D019 Ti3In (P6_3/mmc) | DFT (r2SCAN) | average volume per atom: 18 Å³ per atom
LiBiZnF6 (P-31c) | DFT (r2SCAN) | average volume per atom: 13 Å³ per atom
C10H14FeN4O12 (P-1), at 2 GPa | rVV10 | average volume per atom: 8 Å³ per atom; vs experimental value: C10H14FeN4O12 (P-1) at ambient pressure: volume 9.23 Å³/atom (292 K, diffraction)
lanthanum cobalt germanide (La3CoGe2) (Pnma) | DFT (r2SCAN) | average volume per atom: 26 Å³ per atom
Hf2RhAu3 (P4mm) | DFT-PBEsol | average volume per atom: 18 Å³ per atom
EuSb2O4Cl (P4/mmm) | DFT (r2SCAN) | average volume per atom: 16 Å³ per atom
zinc cadmium selenide (ZnCd2Se3) (P3m1) | hybrid DFT (HSE06) | average volume per atom: 27 Å³ per atom
Y5RhAg4 intermetallic (P4/mmm) | DFT (r2SCAN) | average volume per atom: 23 Å³ per atom
Ra3GaN3 (P63/m) | r²SCAN+rVV10 | average volume per atom: 25 Å³ per atom
Na3Mg2SbO6 (C2/m) | DFT (r2SCAN) | average volume per atom: 11 Å³ per atom
palladium copper germanide (Pd6Cu5Ge) (Cmmm) | DFT (r2SCAN) | average volume per atom: 13 Å³ per atom
chromium boride (Cr5B3) (I4/mcm), +0.75% equibiaxial strain in (001) | DFT (r2SCAN) | average volume per atom: 9 Å³ per atom; vs experimental value: unstrained Cr5B3 (I4/mcm): volume 9.91 Å³/atom (diffraction)